Heat capacity at 300 K, by material and method

SrZrO3 (Pnma): calculated: r²SCAN 104 J/(K mol SrZrO3); r2SCAN, quasi-harmonic to first order, at constant pressure, with the electrons' part, if any 103.5 J/(K mol SrZrO3) | lab: 103.4 J/(mol K) (heat capacity, powder, 298.15 K, drop calorimetry); 103 J/(mol K) (heat capacity, powder, 295.79 K)
monoclinic Bi2O3: calculated: r2SCAN, quasi-harmonic to first order, at constant pressure, with the electrons' part, if any 108 J/(K mol Bi2O3); r2SCAN+rVV10, quasi-harmonic to first order, at constant pressure, with the electrons' part, if any 108 J/(K mol Bi2O3) | lab: 114 J/(mol K) (heat capacity, 298.15 K, evaluated compilation); 118 J/(mol K) (heat capacity); 27.2 cal/(mol K) (heat capacity, 298 K); 110 J/(mol K) (heat capacity, 293 to 373 K, mean over 20-100 C)
C49 ZrSi2: calculated: PET-OMAD-S (machine-learned potential) 66.45 J/(K mol ZrSi2); r²SCAN 66.9 J/(K mol ZrSi2); GGA-PBEsol 66.48 J/(K mol ZrSi2) | lab: 64.71 J/(mol K) (heat capacity, 298.15 K); 67.8 J/(mol K) (heat capacity, 298 K); 64.4 J/(mol K) (heat capacity, 298 K)
SrRu2As2 (I4/mmm): calculated: GGA-PBEsol 120.2 J/(K mol SrRu2As2) | lab: 120 J/(mol K) (heat capacity, polycrystal, 295 K, PPMS calorimetry)
zinc-blende AlAs (F-43m): calculated: GGA-PBEsol 44.22 J/(K mol AlAs); GGA-PBE 44.48 J/(K mol AlAs); first-order quasi-harmonic phonons in HSE06 (with r2SCAN's k-mesh correction) 44 J/(K mol AlAs); DFT-LDA 44.04 J/(K mol AlAs); r²SCAN 43.98 J/(K mol AlAs) | lab: 45.8 J/(mol K) (heat capacity, 300 K); 10.95 cal/(mol K) (heat capacity, 298 K); 46.8 J/(mol K) (heat capacity, 300 K, listed as cv); 46 J/(mol K) (heat capacity, single crystal)
B20 CoSi (P213): calculated: PET-OMAD-S (machine-learned potential) 43 J/(K mol CoSi); PBEsol, quasi-harmonic to first order, at constant pressure, with the electrons' part, if any 43.4 J/(K mol CoSi); r²SCAN 42.5 J/(K mol CoSi); GGA-PBEsol 42.68 J/(K mol CoSi); first-order quasi-harmonic phonons in HSE06 (with r2SCAN's k-mesh correction) 42.8 J/(K mol CoSi) | lab: 44.335 J/(mol K) (heat capacity, 298.15 K)
nickelphosphide (Ni3P): calculated: r²SCAN 93.2 J/(K mol Ni3P) | lab: 87.79 J/(mol K) (heat capacity, 298 K)
2H-SnS2 (P-3m1): calculated: r2SCAN+rVV10 68.1 J/(K mol SnS2) | lab: 70.1 J/(mol K) (heat capacity, 298.15 K); 70.12 J/(mol K) (heat capacity, 298 K); 70 J/(mol K) (heat capacity, 298 K); 16.762 cal/(mol K) (heat capacity, 298 K)
alpha-Mg3Sb2: calculated: PET-OMAD-S (machine-learned potential) 122.2 J/(K mol Mg3Sb2); GGA-PBEsol 121.2 J/(K mol Mg3Sb2) | lab: 124.6 J/(mol K) (heat capacity, 298 K); 29.862 cal/(mol K) (heat capacity, α, 298 K)
La3TiSb5 (P63/mcm): calculated: a learned potential, quasi-harmonic to first order, at constant pressure, on a structure that the potential relaxed and DFT didn't 222.3 J/(K mol La3TiSb5); PBEsol, quasi-harmonic to first order, at constant pressure, with the electrons' part, if any 224.1 J/(K mol La3TiSb5) | lab: 224 J/(mol K) (heat capacity, single crystal, 300 K, relaxation calorimetry)
LaB6 (Pm-3m): calculated: PBEsol, quasi-harmonic to first order, at constant pressure 97.3 J/(K mol LaB6); r2SCAN, quasi-harmonic to first order, at constant pressure, with the electrons' part, if any 96.6 J/(K mol LaB6); PET-OMat, quasi-harmonic to first order, at constant pressure (on a structure that the potential relaxed and DFT didn't), by a learned potential 98.7 J/(K mol LaB6); PET-MAD, quasi-harmonic to first order, at constant pressure (on a structure that the potential relaxed and DFT didn't), by a learned potential 109.2 J/(K mol LaB6); GGA-PBEsol 96.6 J/(K mol LaB6) | lab: 96.9 J/(mol K) (heat capacity, 298.15 K)
CrB-type TaB: calculated: GGA-PBEsol 37.6 J/(K mol TaB); PBEsol, quasi-harmonic to first order, at constant pressure 37.8 J/(K mol TaB); r²SCAN 37.64 J/(K mol TaB); PET-OMAD-S (machine-learned potential) 37.84 J/(K mol TaB); r2SCAN, quasi-harmonic to first order, at constant pressure, with the electrons' part, if any 37.8 J/(K mol TaB) | lab: 47.34 J/(mol K) (heat capacity, CrB type)